Simulation summary

compound & symmetry & experimental value & theory & result \\
\hline
Hf5MnCo6 & Immm & - & DFT (r2SCAN) & energy above the convex hull 3 meV per atom; crystal binding energy relative to isolated atoms 5.67 eV per atom; DOS(EF) 0.33 per eV per atom; unrenormalized Sommerfeld coefficient γ0 9.4 mJ/(mol K²); mass per unit volume 11.78 g cm⁻³; formation enthalpy with spin-orbit coupling -0.394 eV per atom \\
LaBiRu2O7 & Imma & - & DFT (r2SCAN) & energy above the convex hull 15 meV per atom; crystal binding energy relative to isolated atoms 5.32 eV per atom; DOS(EF) 0.20 per eV per atom; unrenormalized Sommerfeld coefficient γ0 5.1 mJ/(mol K²); mass per unit volume 7.80 g cm⁻³; formation enthalpy with spin-orbit coupling -1.760 eV per atom \\
ZrMn2CP & Cmcm & - & DFT (r2SCAN) & energy above the convex hull 66 meV per atom; crystal binding energy relative to isolated atoms 5.30 eV per atom; DOS(EF) 0.50 per eV per atom; unrenormalized Sommerfeld coefficient γ0 5.90 mJ/(mol K²); mass per unit volume 6.42 g cm⁻³ \\
YSc2Ni2 & P4/mbm & - & DFT (r2SCAN) & energy above the convex hull 109 meV per atom; crystal binding energy relative to isolated atoms 4.56 eV per atom; DOS(EF) 0.92 per eV per atom; unrenormalized Sommerfeld coefficient γ0 10.85 mJ/(mol K²); mass per unit volume 5.14 g cm⁻³ \\
HfTiAs2Te2 & Imm2 & - & DFT (r2SCAN) & energy above the convex hull 33 meV per atom; crystal binding energy relative to isolated atoms 4.37 eV per atom; DOS(EF) 0.12 per eV per atom; unrenormalized Sommerfeld coefficient γ0 1.68 mJ/(mol K²); mass per unit volume 8.16 g cm⁻³; formation enthalpy with spin-orbit coupling -0.814 eV per atom \\
MnCoRhZn & F-43m & - & DFT (r2SCAN) & energy above the convex hull 91 meV per atom; crystal binding energy relative to isolated atoms 3.96 eV per atom; DOS(EF) 0.37 per eV per atom; unrenormalized Sommerfeld coefficient γ0 3.52 mJ/(mol K²); mass per unit volume 9.06 g cm⁻³ \\
La2Rh3CuAl4 & P-4m2 & - & DFT (r2SCAN) & energy above the convex hull 79 meV per atom; crystal binding energy relative to isolated atoms 5.01 eV per atom; DOS(EF) 0.68 per eV per atom; unrenormalized Sommerfeld coefficient γ0 15.9 mJ/(mol K²); mass per unit volume 6.67 g cm⁻³ \\
Hf3Zr3FeSn2 & P-62m & - & DFT (r2SCAN) & energy above the convex hull 92 meV per atom; crystal binding energy relative to isolated atoms 5.58 eV per atom; DOS(EF) 0.82 per eV per atom; unrenormalized Sommerfeld coefficient γ0 17.37 mJ/(mol K²); mass per unit volume 9.64 g cm⁻³; formation enthalpy with spin-orbit coupling -0.317 eV per atom \\
Zr3TiMn8 & P3m1 & - & DFT (r2SCAN) & energy above the convex hull 2 meV per atom; crystal binding energy relative to isolated atoms 4.12 eV per atom; DOS(EF) 0.52 per eV per atom; unrenormalized Sommerfeld coefficient γ0 14.8 mJ/(mol K²); mass per unit volume 6.56 g cm⁻³ \\
Cu6AuGa & P-6m2 & - & DFT (r2SCAN) & energy above the convex hull 9 meV per atom; crystal binding energy relative to isolated atoms 3.77 eV per atom; DOS(EF) 0.25 per eV per atom; unrenormalized Sommerfeld coefficient γ0 4.72 mJ/(mol K²); mass per unit volume 10.64 g cm⁻³; formation enthalpy with spin-orbit coupling -0.071 eV per atom \\
YRh2Sn & Fm-3m & - & DFT (r2SCAN) & energy above the convex hull 4 meV per atom; crystal binding energy relative to isolated atoms 5.38 eV per atom; DOS(EF) 0.49 per eV per atom; unrenormalized Sommerfeld coefficient γ0 4.68 mJ/(mol K²); mass per unit volume 9.50 g cm⁻³; formation enthalpy with spin-orbit coupling -0.806 eV per atom \\
Ta4FeAs & P4/mcc & - & DFT (r2SCAN) & energy above the convex hull 79 meV per atom; crystal binding energy relative to isolated atoms 6.78 eV per atom; DOS(EF) 0.62 per eV per atom; unrenormalized Sommerfeld coefficient γ0 8.82 mJ/(mol K²); mass per unit volume 14.55 g cm⁻³; formation enthalpy with spin-orbit coupling -0.229 eV per atom \\
MnPd4Pt2 & P1 & - & DFT (r2SCAN) & energy above the convex hull 54 meV per atom; crystal binding energy relative to isolated atoms 4.65 eV per atom; DOS(EF) 1.27 per eV per atom; unrenormalized Sommerfeld coefficient γ0 20.86 mJ/(mol K²); mass per unit volume 13.75 g cm⁻³; formation enthalpy with spin-orbit coupling -0.218 eV per atom \\
Cr3Mn3Ni16Si7 & R3m & - & DFT (r2SCAN) & energy above the convex hull 0.0 meV per atom; crystal binding energy relative to isolated atoms 4.86 eV per atom; DOS(EF) 0.57 per eV per atom; unrenormalized Sommerfeld coefficient γ0 38.9 mJ/(mol K²); mass per unit volume 7.19 g cm⁻³ \\
TiPd3In & C2/c & - & DFT (r2SCAN) & energy above the convex hull 13 meV per atom; crystal binding energy relative to isolated atoms 4.49 eV per atom; DOS(EF) 0.54 per eV per atom; unrenormalized Sommerfeld coefficient γ0 6.40 mJ/(mol K²); mass per unit volume 10.05 g cm⁻³ \\
MnGe & P63/mmc & MnGe (P213): Sommerfeld coefficient 16 mJ/(mol K²) & DFT (r2SCAN) & energy above the convex hull 30 meV per atom; crystal binding energy relative to isolated atoms 3.68 eV per atom; DOS(EF) 0.27 per eV per atom; unrenormalized Sommerfeld coefficient γ0 1.26 mJ/(mol K²); mass per unit volume 6.51 g cm⁻³ \\